Simulation summary

KYSiS4 [P21] (at 600 kelvin) was studied in r2SCAN meta-GGA, where its median vg of heat-carrying phonons along the direction of lowest κ equals 1.5 km/s and its median heat-carrier lifetime in the least thermally conductive direction equals 4.4 ps.
The (101) surface of Ac2IrN3 [Immm] was studied in r2SCAN+rVV10, where its work function φ equals 2.0 eV.
CuGaI2Br2 [C2] was studied in r2SCAN+rVV10, where its avg. Bader vol. (Cu) equals 16.2 Å^3, its avg. Bader vol. (Ga) equals 14.2 Å^3, its avg. Bader vol. (I) equals 44.5 Å^3 and its avg. Bader vol. (Br) equals 36.5 Å^3.
Within DFT-LDA, NbVW2 [Cmmm] is found to have a theoretical bandgap of 0.0 eV.
Within r2SCAN meta-GGA, La2NiCu [P21/m] is found to have a density of states within about 0.2 eV of the Fermi energy of 0.886 states/eV per atom.
zinc(II) selenide [P63/mmc] was studied in DFT-LDA, where its atomic volume equals 22 Å³ per atom. Experiment gives ZnSe (F-43m) a volume of 22.55 Å³/atom (diffraction).
Within DFT-LDA, bcc potassium metal (-2% (001) biaxial strain) is found to have an ab-plane ρ × λ of 19.00 10⁻¹⁶ Ω m², a ρ × λ parallel to the c axis of 19.03 10⁻¹⁶ Ω m², an E_strained − E_unstrained of 1.383 meV atom⁻¹ and a mean in-plane normal stress in the tension-positive convention of -0.169 GPa.
NaLi2YAs2 [P-3m1] was studied in r2SCAN meta-GGA, where its ΔEf equals -1.1 eV per atom.
Mg2TaPt9 [P4/mmm] was studied in r2SCAN meta-GGA, where its theoretical band gap including spin-orbit coupling equals 0.00 eV.
Within r2SCAN+rVV10, orthorhombic hydrogen chloride is found to have an electron band mass of 0.48 m0.
Ti3CoC [Cmcm] was studied in r2SCAN meta-GGA, where its ΔEf equals -0.5 eV per atom.
Manganese incorporated on the magnesium sublattice in MgHgTe2 [I-42d] (Δμ at the growth limit of lowest defect ΔHf) was studied in r2SCAN+rVV10 with HSE06 band edges, where its charge-state -1 formation energy (EF at the VB maximum) equals 2.08 eV.
SrGe2B2O8 [Pnma] was studied in r2SCAN meta-GGA, where its vibrational contribution to the free energy at 50 K equals 94 meV atom⁻¹, its vibrational contribution to the free energy at 100 K equals 93 meV atom⁻¹, its vibrational contribution to the free energy at 200 K equals 86 meV atom⁻¹, its vibrational contribution to the free energy at 298 K equals 73 meV atom⁻¹, its vibrational contribution to the free energy at 600 K equals 3 meV atom⁻¹ and its vibrational contribution to the free energy at 1000 K equals -141 meV atom⁻¹.
Within r2SCAN meta-GGA, Y5Pd2Al4 [Pbam] is found to have a reflectivity for light of wavelength 450 nm of 52 %, a reflectivity for light of wavelength 550 nm of 54 %, a reflectivity for light of wavelength 633 nm of 54 % and a reflectivity for light of wavelength 650 nm of 55 %.
Sr3Pd20P6 [Fm-3m] was studied in r2SCAN meta-GGA, where its single-crystal elastic constant C11 equals 210 GPa, its single-crystal elastic constant C12 equals 109 GPa and its single-crystal elastic constant C44 equals 30.3 GPa.
Within HSE06 hybrid DFT, Ba16HgPt7O24 [Amm2] is found to have a theoretical bandgap of 1.4 eV.